MnNi5 (space group Cmmm) was studied in DFT (LDA) (remark: doubtful: it includes the strain energy of another functional's geometry), where its ΔE_f equals 0.02 eV atom⁻¹.

Within r2SCAN+rVV10, CrFeTe5 (space group P2_1/c) is found to have a ΔE_f of -0.18 eV atom⁻¹.

MnRu3Ta2 (space group P4/mmm) was studied in PET-OMat-S (machine-learned potential), where its ΔE_f equals -0.28 eV atom⁻¹.

A random solid solution of PtxNi1−xTe2 (x = 0.75) (space group P-3m1) was studied in r2SCAN+rVV10, where its ΔE_f equals -0.38 eV atom⁻¹.

Within hybrid DFT (HSE06), TiRhCo2 (space group P4/mmm) (remark: doubtful: it includes the strain energy of another functional's geometry) is found to have a ΔE_f of -0.11 eV atom⁻¹.

scandium(III) bromide (ScBr3) (space group R-3c) was studied in DFT (r2SCAN), where its ΔE_f equals -1.88 eV atom⁻¹. When ScBr3 (R-3) is measured, the formation enthalpy is -743.1 kJ/mol (298 K).

Within DFT (r2SCAN), α-lanthanum scandium borate is found to have a ΔE_f of -3.30 eV atom⁻¹.

Ba2La2CoW2O12 (space group R-3m) was studied in r2SCAN+U, where its ΔE_f equals -2.91 eV atom⁻¹.

strontium tetraborate (SrB4O7) (space group Pmn2_1) was studied in BEEF-vdW, where its ΔE_f equals -2.58 eV atom⁻¹. Measurements on it find a formation enthalpy of -3332.6 kJ/mol (orthorhombic, 298 K).

Within OFR2, TlAsS2 (space group P21/c) is found to have a ΔE_f of -0.29 eV atom⁻¹.

Within OFR2, Rh6SbTa (space group P4/mmm) (2 + 2 superlattice) (remark: doubtful: it includes the strain energy of another functional's geometry) is found to have a ΔE_f of -0.43 eV atom⁻¹.

Within hybrid DFT (HSE06), MgPb2S2Se2Sn (space group P2_1/m) (2 + 2 superlattice) is found to have a ΔE_f of -0.72 eV atom⁻¹.

Within DFT (r2SCAN), Ir4MgTi3 (space group R-3m) is found to have a ΔE_f of -0.85 eV atom⁻¹.

Ag4Ba3In2 (space group C2/m) was studied in DFT (PBEsol), where its ΔE_f equals -0.30 eV atom⁻¹.

AgIn2Zn (space group R-3m) was studied in DFT (PBEsol), where its ΔE_f equals 0.05 eV atom⁻¹.

AsCrMnP (space group P2_1) (2 + 2 superlattice) was studied in DFT (PBEsol), where its ΔE_f equals -0.47 eV atom⁻¹.

As2BeCs4 (space group R-3m) was studied in PET-OMat-S+D3(BJ) (machine-learned potential), where its ΔE_f equals -0.38 eV atom⁻¹.

Bi2O2Se (space group I4/mmm) was studied in DFT (r2SCAN), where its ΔE_f equals -1.05 eV atom⁻¹. Experimentally, it has a formation enthalpy of -437.7 kJ/mol (298 K, temperature dependence of measured decomposition pressure).

Within hybrid DFT (HSE06), Al6Co2IrRh2Ru (space group Fmm2) (remark: doubtful: it includes the strain energy of another functional's geometry) is found to have a ΔE_f of -0.98 eV atom⁻¹.

Within DFT (r2SCAN), CaIrNi (space group Imma) is found to have a ΔE_f of -0.40 eV atom⁻¹.

Within DFT (PBEsol), Cu2SiZr (space group P6_3/mmc) is found to have a ΔE_f of -0.43 eV atom⁻¹.

Within DFT (r2SCAN), Ag4CaMg8 (space group I4/mmm) is found to have a ΔE_f of -0.17 eV atom⁻¹.

Within DFT (r2SCAN), MgSSeSr (space group R3m) is found to have a ΔE_f of -1.92 eV atom⁻¹.

CaLa6Zn2 (space group C2/m) was studied in DFT (r2SCAN), where its ΔE_f equals -0.15 eV atom⁻¹.

Within LAK, alpha-sodium vanadium trioxide is found to have a ΔE_f of -2.56 eV atom⁻¹. As measured, it has a formation enthalpy of -1148 kJ/mol (298 K, Barin's thermochemical tables).

titanium(II) selenide (TiSe) (space group Pnma) was studied in vdW-DF3-opt2 (remark: doubtful: it includes the strain energy of another functional's geometry), where its ΔE_f equals -1.18 eV atom⁻¹. Measurements on TiSe (phase not stated) find a formation enthalpy of -222 kJ/mol (298.15 K, provisional value, uncertainty 42 kJ/mol, phase homogeneity range uncertain, calorimetry).

Within r2SCANh, Li8O6Tc (space group R-3) is found to have a ΔE_f of -2.02 eV atom⁻¹.

Within DFT (r2SCAN), GePt3Sr3 (space group C2/m) is found to have a ΔE_f of -0.87 eV atom⁻¹.

Within DFT (LDA), WB2 (space group R-3m) (remark: doubtful: it includes the strain energy of another functional's geometry) is found to have a ΔE_f of -0.38 eV atom⁻¹.

NiV (space group P2/m) was studied in DFT (PBEsol), where its ΔE_f equals -0.20 eV atom⁻¹.

Within rev-vdW-DF2, AsSe2 (space group P-3m1) is found to have a ΔE_f of -0.01 eV atom⁻¹.

Within DFT (r2SCAN), Cu2La3Zn9 (space group Immm) is found to have a ΔE_f of -0.31 eV atom⁻¹.